Task: estimate the DFT (PBE) result for As₂Mn₂Zn (P3̄m1, trigonal).
Answer: V/N 18.2 Å3/atom
Experimentally, it has a volume of 19.13 Å³/atom (diffraction).

Q: What does r2SCAN meta-GGA give for In₇Mg₃Ni₂ (Cmmm, orthorhombic)?
A: The lightness (L*) is 87, the CIELAB a* is 2, the b* (CIELAB color) is 0.00 and the C*_ab is 2.

Q: What does r2SCAN meta-GGA give for Co₂HMnO₆ (P1, triclinic) (remark: the magnetic order is undecided)?
A: The largest site-resolved magnetic moment is 2.48 μ_B, the magnetic polarization J is 0.24 T and the energy change from FM to the most stable non-FM ordering is 1 meV per magnetic atom.

Task: estimate the r2SCAN meta-GGA result for Mg₃₂Pt₁₆Sn₁₅W (Fmm2, orthorhombic).
Answer: net magnetic moment μ 0.00 μB per atom

Task: estimate the HSE06 hybrid DFT result for Cl₄Gd₃LaO₄ (Amm2, orthorhombic).
Answer: calculated direct band gap 5.95 eV

Q: What does r2SCAN meta-GGA give for AgAs₃Zn₄ (R3̄m, rhombohedral)?
A: The V/N is 19.5 Å3/atom.

Task: estimate the r2SCAN+rVV10 result for Ba4PbS5 (I4).
Answer: V/N 31.5 Å3/atom

Q: What does rVV10 give for C₄H₆N₂S₂Sn (Pmmn, orthorhombic) (at 4 GPa)?
A: The conduction-band effective mass is 0.86 m_0.

Q: What does r2SCAN+U give for LiCe2Cl6 (P21/c)?
A: The local magnetic moment on Ce is 1.43 μ_B.

Task: estimate the r2SCAN+rVV10 result for As₄GeSe₈ (F4̄3m, cubic).
Answer: mean Bader charge on germanium atoms 1.01 e, mean Bader charge on arsenic atoms 0.66 e and mean Bader charge on selenium atoms -0.46 e

Q: What does MACE-MPA-0 (machine-learned potential) give for Au₃Sc₄Zn (P4/mmm, tetragonal)?
A: The enthalpy of formation is -0.70 eV atom⁻¹.

Q: What does vdW-DF2 give for F (R-3m) (at 2 GPa)?
A: The calculated minimum direct band gap is 1.513 eV.

Q: What does strained cells' stresses (r2SCAN) give for CuHg2AlTe4 (I-42m) (temperature: 600, bands: hse06, carriers: electrons, doping: 19)?
A: The P-wave modulus M as provided to AMSET is 72 GPa.

Q: What does PBEsol + spin-orbit coupling give for 1T-cobalt ditelluride?
A: The electron-phonon interaction constant λ_el-ph is 0.47, the proportion of the total e-ph coupling strength λ carried by the three lowest-lying branches is 57 %, the T_c is 0.60 K, the anisotropic T_c is 0.71 K, the McMillan T_c is 0.72 K and the T_c^AD is 0.74 K.

Q: What does r2SCAN meta-GGA give for orthorhombic Sr2Ge (Pnma) (at 300 K)?
A: The κ_lat (a axis) is 1.2 W m-1 K-1, the phonon thermal conductivity along b is 1.2 W m-1 K-1 and the c-axis lattice thermal conductivity is 1.3 W m-1 K-1.

Task: estimate the r2SCAN meta-GGA result for B₆Ba₇O₁₈Ti (R3̄, rhombohedral).
Answer: bulk elastic modulus 68 GPa

Task: estimate the r2SCAN meta-GGA result for Pd9Bi2Te (P4/mmm).
Answer: zz component of the Bi electric-field-gradient tensor in its principal axis system -4.24 ×10²¹ V/m², electric field gradient asymmetry η at the bismuth nucleus 0.00, Bi quadrupolar coupling constant C_Q (absolute value) 43.3 MHz and highest zero-field quadrupole resonance frequency of the Bi nuclei 7.21 MHz

Q: What does r2SCAN+rVV10 shifted to the HSE06 gap give for CsNb₂PS₁₀ (Pc, monoclinic)?
A: The calculated E_onset − E_g is 0.08 eV, the energy at which direct absorption first reaches 10 per micrometre is 3.24 eV, the direct-transition absorption coefficient α(589 nm) is 0.00 per μm and the photovoltaic efficiency limit of a 0.5 μm film from direct optical transitions is 10.8 %.

Task: estimate the r2SCAN meta-GGA result for ordered Hf₀.₂₅Ti₀.₇₅Fe (P4/mmm, tetragonal).
Answer: Bader volume averaged over Hf sites 12.8 Å3, Bader volume averaged over Ti sites 9.6 Å3 and Bader volume averaged over Fe sites 16.3 Å3

Task: estimate the r2SCAN+rVV10 result for BiLiO₂ (Ibam, orthorhombic).
Answer: in-plane electron effective mass 0.22 m_0, electron density-of-states effective mass 1.6 m_0, effective conduction band density of states (300 K) 5.2e+19 per cm³, energy separation to the next conduction band 0.01 eV, effective mass of holes 1.1 m_0 and hole effective mass parallel to the layers 0.73 m_0

Task: estimate the r2SCAN+rVV10 result for Ba₃PtSr (C2/m, monoclinic).
Answer: second-order elastic constant C44 8.0 GPa, second-order elastic constant C55 1.9 GPa, second-order elastic constant C66 8.9 GPa, second-order elastic constant C15 2.9 GPa, second-order elastic constant C25 -1.9 GPa and second-order elastic constant C35 -0.4 GPa

Q: What does r2SCAN meta-GGA give for scheelite-type BaWO4 (I41/a)?
A: The electron density-of-states effective mass is 4.5 m_0, the effective conduction band density of states (300 K) is 2.4e+20 per cm³, the energy separation to the next conduction band is 0.00 eV, the effective mass of holes is 4.6 m_0, the hole DOS effective mass is 9.3 m_0 and the valence-band effective DOS at 300 K is 7.1e+20 per cm³.

Task: estimate the r2SCAN+rVV10 result for AuGaLa₂Te₅ (Cmc2₁, orthorhombic).
Answer: ∂E_g/∂p -89.6 meV/GPa, calculated bandgap volume deformation potential α_V 3.73 eV, calculated volume deformation potential of the minimum direct band gap 3.64 eV and bulk modulus −V(∂P/∂V) 41.6 GPa

Q: What does r2SCAN+rVV10 give for tetragonal Nb₄O₅(201) with a tetragonal Sn(101) overlayer?
A: The work of separation per unit area is 1.38 J/m², the minimum atom–atom distance between film and substrate is 2.21 Å and the contact potential is 0.484 eV.